Computed values

* Zn2SnGeP4 (space group I-4), (001)-oriented surface, outermost layer half a layer of ZnSn, subsurface 2 P: r2SCAN meta-GGA surface energy averaged over both terminations 1.02 J/m², lowest empty surface level below the bottom of the conduction band 0.47 eV, mean direction-averaged surface stress (tensile positive) 1.9 N/m
* BaMgIn3 (space group I-4m2): r2SCAN meta-GGA enthalpy of formation -0.50 eV atom⁻¹
* Fm-3m Cs2TeCl6(100) on Fm-3m ScN(100): r2SCAN+rVV10 ideal work of separation 0.227 J/m², shortest nearest-neighbor distance across the interface 2.86 angstrom, potential step due to the interface dipole -0.786 eV
* Tm2CuAl (space group P4/mmm), (102)-oriented surface: r2SCAN meta-GGA surface energy σ 1.22 J/m²
* CaMgPt (space group Pnma): r2SCAN meta-GGA reflectivity for light of wavelength 450 nm 49 %, reflectivity for light of wavelength 550 nm 65 %, reflectivity for light of wavelength 633 nm 62 %, reflectivity for light of wavelength 650 nm 61 %
* NaZnPO4 (space group P2_1/c): r2SCAN meta-GGA shortest P–O distance 1.53 angstrom, shortest Zn–O distance 1.93 angstrom, shortest Na–O distance 2.28 angstrom
* HfSnCl6 (space group P-31c): r2SCAN+rVV10 shifted to the HSE06 gap n_∞ 1.97, high-frequency dielectric constant 3.88, 589 nm refractive index 2.05, Δn(λ → ∞) 0.125, birefringence Δn at 589 nm 0.158, Abbe's number 17
* La2NS (space group R-3m): r2SCAN meta-GGA n(La 5d) per atom summed over filled states 1.6, occupied La 5d band centre relative to E_F -2.84 eV, n(La 4f) per atom summed over filled states 0.2, occupied La 4f band centre relative to E_F -2.61 eV, n(N 2p) per atom summed over filled states 4.0, occupied N 2p band centre relative to E_F -2.72 eV
* Sr2Nb2O7 (space group C2/m): evGW0@r2SCAN calculated energy band gap 6.40 eV [experiment: Sr2Nb2O7 (Cmc21): optical gap = 3.87 eV (at an unstated temperature, by diffuse reflectance, on a powder)]
* GdNiZn (space group P-62m): r2SCAN meta-GGA density of electronic states at ε_F 0.69 per eV per atom
* Fe51Co34Ta15 metallic glass (at.%): r2SCAN meta-GGA (remark: a learned potential made the glass; some cells are partly ordered) mass per unit volume 10.1 g/cm^3
* Lu2Si2O7 (space group C2/m), neutral Lu vacancy, Lu-rich: r2SCAN meta-GGA unrelaxed formation energy E_f 16.82 eV, Δμ_tot 3 μ_B